DFT results

formula; symmetry; case; theory; remark; result; experiment
Ga3Pt4PdLa2; P-4m2, no. 115; -; DFT-r2SCAN; -; "optical dielectric constant (real part, 633 nm) -3.9; ε_2 at 633 nm 17"; -
In2Au3Ca; P6/mmm, no. 191; -; DFT-r2SCAN; -; "ħω_p 5.25 eV; Fermi velocity v_F (rms) 8.38 ×10⁵ m/s; ρ_0λ product 16.5 ×10⁻¹⁶ Ω m²; minimum plasma frequency 4.27 eV; max. plasma freq. 6.81 eV; ρλ along the most favorable axis 11.9 ×10⁻¹⁶ Ω m²"; -
AuSe; C2/m, no. 12; -; HSE06+D3; -; "a 8.057 Å; cell length b 3.665 Å; lattice constant c 6.303 Å; β 107.31 °"; a = 8.363 Å (powder X-ray diffraction, on the paper's own axes)
PbBaI; R-3m, no. 166; ε_[11-20] = +1%, uniaxial; rVV10; -; lowest zone-center optical phonon frequency (negative if imaginary) 38.05 cm^-1; -
Hf2Se; P63/mmc, no. 194; -; DFT-r2SCAN; -; bulk modulus B_0 124 GPa; -
Mn7Ba3O10; Pmmn, no. 59; -; r2SCAN+U; -; heat of formation -2.26 eV per atom; -
OsK3N3; Cmcm, no. 63; -; r2SCAN shifted to the HSE06 gap; -; "RI (long-wavelength limit) 1.91; high-frequency dielectric constant 3.65; RI at 589 nm 1.97; birefringence Δn at long wavelengths 0.285; birefringence (λ = 589 nm) 0.313; Abbe value 21"; -
Al4NiNd; Cmcm, no. 63; -; DFT-r2SCAN; -; heat of formation -0.57 eV per atom; -
a-Al0.6Zn0.4O1.3/4H-SiC insulator-semiconductor interface; -; -; dielectric-dependent PBE0; a learned potential made the glass; calculated gate dielectric bandgap 5.665 eV; -
ReHgO4Cl; C2/m, no. 12; -; r2SCAN+rVV10; -; "Hg 5d orbital occupancy per atom 9.9; mean energy of the filled mercury 5d states measured from the valence band edge -4.72 eV; Re 5d orbital occupancy per atom 3.8; mean energy of the filled rhenium 5d states measured from the valence band edge -4.61 eV; O 2p orbital occupancy per atom 4.7; mean energy of the filled oxygen 2p states measured from the valence band edge -2.53 eV"; -
GaSc2N3; I4/mmm, no. 139; (001) plane strained biaxially by +2%; DFT-PBEsol; -; "strain energy E_s 9.344 meV/atom; average in-plane stress (σ_xx + σ_yy)/2 (tensile > 0) 6.668 GPa"; -
Cs6H4S; Cmcm, no. 63; -; r2SCAN+rVV10; -; "sulfur electric field gradient (V_zz) -2.55 ×10²¹ V/m²; asymmetry parameter of the electric field gradient at S 0.04; S quadrupolar coupling constant C_Q (absolute value) 4.29 MHz; frequency of the uppermost S NQR line 2.14 MHz"; -
Ti6CN5; P-31m; -; DFT-r2SCAN; -; "density 5.325 g cm⁻³; average distance from each atom to its closest neighbor 2.119 Å; a 5.101 Å; lattice constant c 5.111 Å; average of the 6 shortest interatomic distances from the Ti site 2.127 Å"; -
XeF2; I4/mmm, no. 139; -; BSE on r2SCAN; -; "F K-edge linear dichroism 7.91 Mb; BSE core-exciton binding energy of the first F K-edge peak 4.6 eV"; -
Al2SiSe; I-42d, no. 122; -; HSE06+D3; -; "calculated minimum vertical gap between the valence and conduction bands 1.90 eV; calculated fundamental gap including spin–orbit effects 1.70 eV; density 2.96 g cm⁻³; energy relative to competing phases 102 meV/atom"; -
InTe; P63/mmc, no. 194; -; Boltzmann equation in r2SCAN+rVV10; -; "wave-like tunneling fraction of the lattice thermal conductivity at room temperature from the Boltzmann transport equation with r2SCAN 0.00 %; κ_ph anisotropy ratio (max/min, 300 K, r2SCAN-BTE) 5.85; lowest principal lattice thermal conductivity at room temperature from the phonon Boltzmann equation with r2SCAN force constants 1.32 W m⁻¹ K⁻¹; r2SCAN Boltzmann-equation mean phonon linewidth relative to frequency at room temperature 1.10 %; average κ_L at room temperature (BTE, r2SCAN) 5.61 W m⁻¹ K⁻¹"; InTe (I4/mcm): thermal conductivity 0.5 W/(m K) (300 K, lattice part, approximate)